Computed values

r2SCAN+rVV10 run on copper zinc silicon selenide (Cu2ZnSiSe4) in Pnma finished: ΔHf = -0.45 eV/atom
LDA run on LiMgPdSn in F-43m finished: average volume per atom = 16.0 Å³/atom [experiment: volume = 16.54 Å³/atom (diffraction)]
r2SCAN+U run on Na2NiAlO4 in C2/m finished: crystallographic density Dx = 4.24 g/cc, decomposition energy (negative if stable) = 24 meV atom⁻¹
r2SCAN run on Tl2Be3S4 in C222 finished: crystallographic density Dx = 5.41 g/cc, cohesion energy = 3.91 eV/atom
r2SCAN run on YMgCu in P-62m finished: magnetic moment per atom = 0.00 μB per atom
r2SCAN run on CsPd3Pb5 in P6/mmm finished: calculated Eg = 0.00 eV
r2SCAN+rVV10 run on K2SrO2 in P-3m1 finished: crystallographic density Dx = 3.38 g/cc, cohesion energy = 3.74 eV/atom
PBEsol+DMFT at 600 K with a fixed double counting, paramagnetic run on V2Cr2AlC3 in P6_3/mmc, double counting: fixed, kelvin: 600 finished: paramagnetic DMFT band gap = 0.0 eV, DFT+DMFT mass enhancement factor = 1.5, γ per formula unit (DMFT) = 19.4 mJ/(mol K²), maximum persistent local moment μ_loc (one Cartesian component, paramagnetic DMFT) = 0.5 μ_B, largest DMFT instantaneous on-site magnetic moment (z component) = 2.01 μ_B